Simulation summary

- tetragonal AmOBr (americium(III) oxybromide) in P4/nmm, at 600 K: r²SCAN+rVV10 lattice thermal conductivity 2.3 W m-1 K-1, k_L (no isotope scattering) 2.3 W m-1 K-1, phonon thermal conductivity κ_ph in grains of size 100 nm 2.0 W m-1 K-1, thermal diffusivity due to phonons 1.2 mm²/s, isochoric heat capacity per unit volume 1.96 MJ/(m³ K), heat-capacity-weighted mean anharmonic linewidth relative to frequency (%) 3.7
- cubic Mg6GeO8 in Fm-3m: r²SCAN shifted to the HSE06 gap optical absorption edge at 10 μm⁻¹ (direct transitions only) 6.78 eV, α at 589 nm (direct transitions only) 0.00 per μm, ideal solar cell efficiency for a 0.5 μm thick absorber with direct absorption only 0.0 %
- rhombohedral B6As (boron subarsenide) in R-3m, p-type carriers: r²SCAN + spin-orbit coupling maximum S²σ/τ at 300 K 31 ×10¹⁰ W/(m K² s), maximum S²σ/τ at 600 K 97 ×10¹⁰ W/(m K² s), maximum S²σ/τ at 900 K 140 ×10¹⁰ W/(m K² s)
- orthorhombic La3Pt3Ni in Imm2, (100)-oriented surface, 4.0 Å film: r²SCAN γ_surf 1.06 J/m^2
- monoclinic In2AlAsSe3 in Cm: r²SCAN+rVV10 shifted to the HSE06 gap theoretical energy difference ΔE (absorption onset minus band gap) 0.50 eV, optical absorption edge at 10 μm⁻¹ (direct transitions only) 2.90 eV, α at 589 nm (direct transitions only) 1.7 per μm, ideal solar cell efficiency for a 0.5 μm thick absorber with direct absorption only 23.1 %
- hexagonal Sr5V3O13 in P6_3/m: r²SCAN theoretical E_g^dir 1.93 eV
- rhombohedral Pd3PtIn4 in R3: r²SCAN elastic tensor component C15 0.7 GPa
- rhombohedral KB2SbO6 in R-3, P substitutional on Sb (P_Sb), 1 in 4: GGA-PBEsol (remark: doubtful: two programs disagree under PBEsol) substitution energy -0.97 eV
- rhombohedral KNaAl2H8 in R-3m: r²SCAN E_f -0.23 eV atom⁻¹
- orthorhombic Sc3ZnAl in Cmcm: r²SCAN mean Sc Bader volume 14.7 Å^3, mean Zn Bader volume 25.2 Å^3, mean Al Bader volume 29.7 Å^3
- orthorhombic MgHf2O5 in Cmcm, p-type carriers: r²SCAN + spin-orbit coupling Seebeck coefficient S at T = 900 K and doping concentration 1e+18 cm⁻³ 779 uV/K, Seebeck coefficient S at T = 900 K and doping concentration 1e+19 cm⁻³ 581 uV/K, Seebeck coefficient S at T = 900 K and doping concentration 1e+20 cm⁻³ 384 uV/K, Seebeck coefficient S at T = 900 K and doping concentration 1e+21 cm⁻³ 196 uV/K
- triclinic CaAl2SiO6 in P1: r²SCAN Pugh's ratio B/G 1.73, longitudinal speed of sound 8.67 km/s, S-wave velocity V_S 4.96 km/s, average elastic wave velocity v_m 5.51 km/s, θ_D 748 K, minimum lattice contribution to the thermal conductivity 2.2 W m-1 K-1; vs observed: CaAl2SiO6 (alloy, C2/c): Debye temperature 820 K (calorimetric, T^3 law applied to the lowest-temperature adiabatic heat capacities)
- monoclinic AgGaSe2O8 in C2/m, +3.6% uniaxial strain along [001]: HSE06+BSE electron–hole binding energy of the lowest direct excitonic state 0.820 eV, n at 589 nm including e–h interaction 1.832
- K5AgSb2 in R-3m: r²SCAN+rVV10 E_f -0.52 eV atom⁻¹
- Ba3Ca2As4 in C2/m: r²SCAN+rVV10 interband imaginary permittivity ε″ at 3 eV 9.7, interband imaginary permittivity ε″ at 5 eV 7.3
- monoclinic Rb2CeSm2Se6 in C2/m: r²SCAN+rVV10 first-neighbor distance r(Ce–Se) 2.86 Å, first-neighbor distance r(Sm–Se) 2.92 Å, first-neighbor distance r(Rb–Se) 3.44 Å
- monoclinic Cs2Sc2US6 in C2/m: r²SCAN+rVV10 Cs-site V_zz -15.1 ×10²¹ V/m², Cs quadrupolar asymmetry parameter η_Q 0.01, modulus of the cesium nuclear quadrupole coupling e²Qq/h 1.25 MHz, frequency of the uppermost Cs NQR line 0.269 MHz, Sc-site V_zz 0.58 ×10²¹ V/m², Sc quadrupolar asymmetry parameter η_Q 0.05
- C5H4CuN3O in Pnma: r²SCAN+rVV10 E_hull 247 meV atom⁻¹, cohesive energy per atom 5.03 eV atom⁻¹, crystallographic density D_x 2.11 g/cm3
- rhombohedral Ca3Ni7In2 in R-3m: r²SCAN free-carrier plasma frequency 2.95 eV, square root of the mean-square Fermi velocity 2.60 ×10⁵ m/s, ρλ 15.8 ×10⁻¹⁶ Ω m², minimum plasma energy ħω_p 2.43 eV, largest principal plasma frequency 3.77 eV, ρλ product along the best axis 11.0 ×10⁻¹⁶ Ω m²
- orthorhombic Ba3Zn2Sn7 in Cmmm, 119Sn Mössbauer resonance: r²SCAN average Mössbauer isomer shift (IS) referenced to CaSnO3 or SnO2 2.38 mm/s
- orthorhombic ScNiRuZn in Pmmm: r²SCAN free-carrier plasma frequency 4.45 eV, square root of the mean-square Fermi velocity 4.95 ×10⁵ m/s, ρλ 12.8 ×10⁻¹⁶ Ω m², minimum plasma energy ħω_p 3.72 eV, largest principal plasma frequency 4.95 eV, ρλ product along the best axis 10.0 ×10⁻¹⁶ Ω m²
- monoclinic AgInGa2 in C2/m: r²SCAN reflectivity for light of wavelength 450 nm 81 %, reflectivity for light of wavelength 550 nm 80 %, reflectivity for light of wavelength 633 nm 78 %, reflectivity for light of wavelength 650 nm 78 %
- Ti3Ni2Zn in P4/mmm: r²SCAN fractional change in magnetic moment per fractional change in volume 1.20, bulk modulus 142 GPa
- cubic NdRu4Sb12 in Im-3: r²SCAN (remark: metallic, and in good metals electrons carry most of the heat) Pugh's ratio B/G 1.92, longitudinal speed of sound 4.63 km/s, S-wave velocity V_S 2.57 km/s, average elastic wave velocity v_m 2.86 km/s, θ_D 296 K, minimum lattice contribution to the thermal conductivity 0.66 W m-1 K-1
- rhombohedral Hf3MnCo8 in R3m: r²SCAN modulus of rigidity (G) 63 GPa
- orthorhombic Na2MgPo2 in Ibam: r²SCAN+rVV10 c-axis electron effective mass 0.14 m_e, electron effective mass along a 0.15 m_e, electron effective mass along b 0.15 m_e
- Ni3B (011) (Pnma)/C (100) (Fd-3m), fit 2: r²SCAN+rVV10 d_min (film–substrate) 1.62 Å, potential step due to the interface dipole -0.866 eV
- cubic NaPrTe2 in Fd-3m, Na interstitial (Na_i), in the growth that favours it most: r²SCAN+rVV10 with HSE06 band edges formation energy with the Fermi level at midgap -0.14 eV
- Na2NiH4 in I4/mmm: r²SCAN bulk modulus B_0 25 GPa
- Ca2YS3 in P-3m1, +3% uniaxial strain along [0001]: mBEEF density of states N(E) averaged over approximately E_F ± 0.2 eV 0.226 states/eV per atom, ΔE vs. the undeformed cell 6.157 meV atom⁻¹, stress along the uniaxial loading direction (positive for tension) 2.876 GPa
- monoclinic CsLiPuCl4 in P2_1/m: r²SCAN+rVV10 shifted to the HSE06 gap real part of the refractive index for E ∥ b at 589 nm 1.27, RI at 589 nm (almost normal to the bc plane) 1.88, 589 nm refractive index for polarization 10° off the c-axis 1.93
- cubic MnGa4 in Im-3m: rSCAN volume 17.2 Å³/atom